Computed values

crystal & space group & case & functional & result & lab value \\
\hline
rhombohedral Sr2SbTaO6 & R-3, #148 & at 6 GPa & r2SCAN & lattice constant a 5.887 Å; lattice constant c 13.80 Å; density 6.902 g/cm³; mean distance to the nearest neighbour 2.104 Å; shortest distance from Ta to another atom 1.983 Å & - \\
cobalt triphosphide skutterudite & - & - & OFR2 & lattice constant a 7.685 Å & a = 7.707 Å \\
PdCu2Al3 & P4/mmm & - & r2SCAN & lattice constant a 3.050 Å; lattice constant c 8.617 Å; density 6.515 g/cm³; mean distance to the nearest neighbour 2.582 Å; shortest distance from Al to its first shell of neighbours 2.563 Å; longest distance from Al to its first shell of neighbours 3.050 Å & - \\
chalcopyrite cadmium germanium diphosphide & I-42d, #122 & Nb-for-Ge substitution, 1 in 8 & HSE06 & lattice constant a 5.761 Å; lattice constant c 10.95 Å; mean distance from the doped site to its 4 nearest neighbours 2.408 Å; change in volume per atom 1.004 % & - \\
rhombohedral In5Al2N3As4 & R3m, #160 & Mg-for-In substitution (site 5 of 5), 1 in 15 & r2SCAN & lattice constant a 3.847 Å; lattice constant c 67.67 Å; mean distance from the doped site to its nearest neighbour 1.992 Å; change in volume per atom -1.300 % & - \\
rhombohedral Al4P3Sb & R3m, #160 & +1.2% uniaxial strain along [0001] & r2SCAN & lattice constant a 3.977 Å; lattice constant c 39.74 Å; density 2.952 g/cm³; mean distance to the nearest neighbour 2.412 Å; shortest distance from Sb to its first shell of neighbours 2.563 Å; longest distance from Sb to its first shell of neighbours 2.672 Å & - \\
rhombohedral La8P3NS3 & R-3m, #166 & Se-for-P substitution, 1 in 6 & r2SCAN & lattice constant a 8.381 Å; lattice constant c 20.36 Å; mean distance from the doped site to its 6 nearest neighbours 3.018 Å; change in volume per atom 0.228 % & - \\
D03 Cu3Al & - & Cr-for-Al substitution, 1 in 8 & r2SCAN & lattice constant a 5.790 Å; mean distance from the doped site to its 8 nearest neighbours 2.550 Å; change in volume per atom 0.432 % & - \\